Simulation summary

Task: estimate the HSE06 result for LiNbO3 (space group P4mm, tetragonal).
Answer: calculated band gap 3.44 eV
When LiNbO3 (R3c) is measured, the band gap is 4.0 eV (approximate value).

Task: estimate the r²SCAN+rVV10 result for C5H5Cl2Ru (space group C2/c, monoclinic).
Answer: principal EFG component Vzz at the Ru site 8.04 ×10²¹ V/m², asymmetry parameter of the electric field gradient at Ru 0.90, Ru quadrupolar coupling constant CQ (absolute value) 89.5 MHz and highest nuclear quadrupole resonance frequency of ruthenium 24.0 MHz

Q: What does r²SCAN and r²SCAN+rVV10 give for ZnIn2TeSe3 (space group P1) (remark: signs depend on the cell's orientation)?
A: The optical-phonon contribution to the Pockels tensor element r63 is 0.92 pm/V, the optical-phonon contribution to the Pockels tensor element r52 is 0.39 pm/V, the optical-phonon contribution to the Pockels tensor element r41 is 0.28 pm/V, the optical-phonon contribution to the Pockels tensor element r13 is 0.44 pm/V, the optical-phonon contribution to the Pockels tensor element r43 is 0.45 pm/V and the optical-phonon contribution to the Pockels tensor element r22 is 0.45 pm/V.

Q: What does r2SCAN give for Ti3MoIr2 (space group P4/mmm)?
A: The L* value is 80, the colour parameter a* is 2, the b* (CIELAB color) is 4 and the C*ab is 4.

Task: estimate the the Boltzmann equation for a metal (on r²SCAN's electron-phonon coupling, with PBEsol's spin-orbit correction) result for La4Ir3Ge (space group Pmm2, orthorhombic).
Answer: conduction-electron mean free path at room temperature calculated with r2SCAN plus any correction for spin-orbit interaction 3.7 nm, ρph(300 K) from r2SCAN with any SOC correction 73.46 uOhm cm, ρ(300 K) for 8 nm × 8 nm wire (r2SCAN, SOC-corrected where applicable) 65.3 uOhm cm, τ_Drude (300 K, r2SCAN, SOC-corrected where applicable) 8.5 fs, electrical resistivity anisotropy ratio (max/min) 2.83 and intrinsic (phonon-limited) resistivity along the easy transport direction at room temperature 53.63 uOhm cm

Task: estimate the HSE06+D3 result for Y2CoSnO6 (space group P2_1/c, monoclinic).
Answer: max. atomic moment 2.62 Bohr magnetons and energetic preference for ferromagnetism over the lowest-lying alternative ordering -3 meV per magnetic atom

Q: What does r2SCAN give for SrGa2P2 (space group R-3m) (at 300 K)?
A: The lattice contribution to the thermal conductivity is 11 W m⁻¹ K⁻¹, the κ_lat without phonon-isotope scattering is 11 W m⁻¹ K⁻¹, the phonon thermal conductivity κph in grains of size 100 nm is 6.8 W m⁻¹ K⁻¹, the thermal diffusivity of the lattice is 6.5 mm²/s, the ρc_v is 1.70 MJ/(m³ K) and the specific-heat-weighted anharmonic phonon linewidth in percent of frequency is 1.1.

Task: estimate the r²SCAN+rVV10 result for C11H18N2Sn (space group P-1, triclinic).
Answer: hole effective mass at 2° from [1−1−1] 2.8 m_0 and hole effective mass at 11° from [01−1] 44 m_0

Task: estimate the HSE06 result for a (10-11)-oriented surface of KPO2NH (space group R-3, rhombohedral) (top layer O (out of O2N), then H, PNH, ON (out of O2N) and O, from the bulk band edges).
Answer: surface EA 1.48 eV

Q: What does r2SCAN give for SrAgSb (space group P63/mmc)?
A: The V/N is 28.6 Å3/atom.
Experiment gives it a volume of 27.93 Å³/atom (diffraction).

Task: estimate the HSE06+D3 result for Ga2S3 (space group P-3m1, trigonal).
Answer: formation energy per atom -0.69 eV atom⁻¹
Experiment gives Ga2S3 (Cc) a formation enthalpy of -122.8 kcal/mol, or -1.065 eV/atom (298 K).

Task: estimate the PBEsol result for MnCuZn6 (space group P4/mmm, tetragonal) (-1% (001) biaxial strain) (remark: doubtful: it relaxed to a cell whose proportions differ from the given one's by over 8%).
Answer: DOS near EF (about ±0.2 eV) 0.434 states/eV per atom, spin polarization P close to the Fermi level -38.36 %, maximum local spin moment 2.933 Bohr magnetons, strain energy 0.732 meV/atom and avg. in-plane stress (+ = tension) -0.888 GPa

Task: estimate the HSE06 fit to orders, Monte Carlo result for orthorhombic CaVO3 (space group Pnma, orthorhombic) (transition: Néel).
Answer: Néel point from a fit to magnetic orders with the HSE06 hybrid functional 73 K

Q: What does r2SCAN give for Ti3Sb2 (space group Pnma)?
A: The resistivity–mean free path product along the worst axis is 53.5 ×10⁻¹⁶ Ω m².

Q: What does r²SCAN+rVV10 give for ZnGeSe2 (space group P3m1, trigonal) (at 300 kelvin)?
A: The median heat-carrier MFP is 35 nm, the median vg of heat-carrying phonons is 1.9 km s⁻¹ and the τ_median of heat-conducting phonons is 16 ps.

Task: estimate the LDA result for CaNiN (space group P4/mmm, tetragonal) (remark: doubtful: it includes the strain energy of another functional's geometry).
Answer: formation energy per atom -0.88 eV atom⁻¹